First-principles data

Task: estimate the r2SCAN result for ordered PtSe0.125S0.875 [No. 1] (uniaxial strain ε = -1.6% along [010]).
Answer: average volume per atom 17 Å^3/atom

Q: What does r²SCAN+U give for Cs3Tl2NpF9 [No. 164]?
A: The average volume per atom is 25 Å^3/atom.

Q: What does PBEsol give for AlAu2Cu9 [P-3m1]?
A: The average volume per atom is 13 Å^3/atom.

Task: estimate the r²SCANh result for CaMg8Cd3S12 [No. 1].
Answer: average volume per atom 24 Å^3/atom

In the lab, SrMg3SiN4 (I41/a) shows a volume of 12.40 Å³/atom (293 K, diffraction).
Task: estimate the optB86b-vdW result for SrMg3SiN4 [No. 88].
Answer: average volume per atom 13 Å^3/atom

Task: estimate the r2SCAN result for a random alloy of Sc0.25Cr0.75N [Fm-3m].
Answer: average volume per atom 9 Å^3/atom

Q: What does PBEsol give for La4CuAg2In [No. 166]?
A: The average volume per atom is 26 Å^3/atom.

Q: What does mBEEF give for NbMoAl6 [No. 123] (uniaxial strain ε = -4.5% along [001])?
A: The average volume per atom is 15 Å^3/atom.